DFT results

Crystal	Symmetry	System	Functional	Average volume per atom [A^3/atom]	experiment
Au2CuAl	C2/m	-	r2SCAN	15.1	-
KGdPdO3	C2/m	-	r2SCAN	15.1	volume 15.04 Å³/atom (294 K, diffraction)
CaTlSeI	R3m	-	LDA	31.0	-
Hf4Au4InGa3	P-43m	4 GPa	PBEsol	19.7	-
Hf2ZrRu3	P4/mmm	-	r2SCAN	17.0	-
NaLiGeTeO6	R3	-1% (0001) biaxial strain	PBEsol	11.6	-
Cr3C2	Pnma	-	vdW-DF3-opt2	8.6	volume 8.98 Å³/atom (diffraction)
La2AgSn	P21/m	-	r2SCAN	30.9	-
Cu2ZnSiS4 (copper zinc silicon sulfide)	Pmn21	-	LAK	18.7	volume 18.26 Å³/atom (296 K, diffraction)
V5Se4	I4/m	-	LDA	15.1	-
ordered HfSb0.5As0.5	P63/mmc	-	r2SCAN	21.6	-
La6PdZn5	Cmmm	-	r2SCAN	26.2	-
Sr3Sm2UN6	C2/m	-	r2SCAN	16.8	-
Sc3SiTe2	C2/m	-	r2SCAN	23.9	-
Hg3Be5S7Se	P3m1	+2.4% (10-10) biaxial strain	HSE06	19.1	-
SrS (strontium sulfide)	R3m	-	rSCAN	27.7	SrS (Fm-3m): volume 27.26 Å³/atom (diffraction)
Ru3Pt2Ag	Cm	-0.5% (001) biaxial strain	PBEsol	14.3	-
K2BaSnI6	R3	-	PBEsol	47.2	-
NaAuF2	P63/mmc	-	r2SCAN	13.0	-
Cs2CO3	P21/c	-	vdW-DF3-opt2	20.4	volume 21.21 Å³/atom (diffraction)
InB3N4	P-43m	-	PET-OMAD-S (machine-learned potential)	8.0	-
ZrNi5Sb	P4/mmm	-	r2SCAN	14.2	-
BaCuAs	P63/mmc	-	PET-MAD-S 1.6 (machine-learned potential)	25.1	-
C5H5BO4	P21/c	+2.4% (001) biaxial strain	r2SCAN+D3(BJ)-ATM	9.9	unstrained C5H5BO4 (P21/c): volume 9.85 Å³/atom (100 K, diffraction)
Rb3BaBi(P2O7)2	P21	-	r2SCAN	16.8	volume 16.76 Å³/atom (273 K, diffraction)
EuMgCdAs2	P3m1	-	r2SCAN	24.6	-
Ag2CuF4	Cmce	-0.5% (001) biaxial strain	r2SCAN	15.4	-
Al7TiV7BO28	P1	-	HSE06	11.2	-
InGa2AlAs4	R3m	-	r2SCAN	24.2	-
NaLiZrSe3	C2/m	+0.8% (001) biaxial strain	r2SCAN	22.7	-
Zr3Pt4Si4	Immm	-	PET-OMat-S (machine-learned potential)	16.4	-
NiZrSnS3	Cmcm	-	r2SCAN+rVV10	19.5	-